First-principles data

- Hf2Se3S3 (#6): hybrid DFT (HSE06) calculated least direct gap 1.35 eV, calculated band gap with spin-orbit coupling 1.21 eV, calculated least direct gap with spin-orbit coupling 1.26 eV
- PbPoO3 (#161): hybrid DFT (HSE06) calculated least direct gap 3.87 eV
- VO2F (#9): hybrid DFT (HSE06) calculated least direct gap 3.32 eV
- RbK2GdV2O8 (#164): hybrid DFT (HSE06) calculated least direct gap 5.05 eV
- K2Zr(BO3)2 (#166): hybrid DFT (HSE06) calculated least direct gap 5.30 eV
- K3YPu2O9 (#164): DFT (r2SCAN) calculated least direct gap 0.95 eV, calculated band gap with spin-orbit coupling 0.59 eV
- Rb4AgBr5 (#79): hybrid DFT (HSE06) calculated least direct gap 4.21 eV, calculated band gap with spin-orbit coupling 4.18 eV
- C16H12Br2F2S2 (#2): hybrid DFT (HSE06) calculated least direct gap 3.96 eV, calculated band gap with spin-orbit coupling 3.96 eV
- CsRbSnCl4 (#107): hybrid DFT (HSE06) calculated least direct gap 2.07 eV, calculated band gap with spin-orbit coupling 1.89 eV, calculated least direct gap with spin-orbit coupling 1.89 eV
- low-temperature CrI3: hybrid DFT (HSE06) calculated least direct gap 1.95 eV, calculated band gap with spin-orbit coupling 1.44 eV [experimental value: CrI3 (R-3): optical gap = 1.5 eV (film, 1 layer, differential reflectance), optical gap = 1.51 eV (film, 2 layers, 10 K, transmission absorption spectroscopy)]
- BiTiWO6 (#5): hybrid DFT (HSE06) calculated least direct gap 0.95 eV
- 15R-BaMnO3: hybrid DFT (HSE06) calculated least direct gap 3.59 eV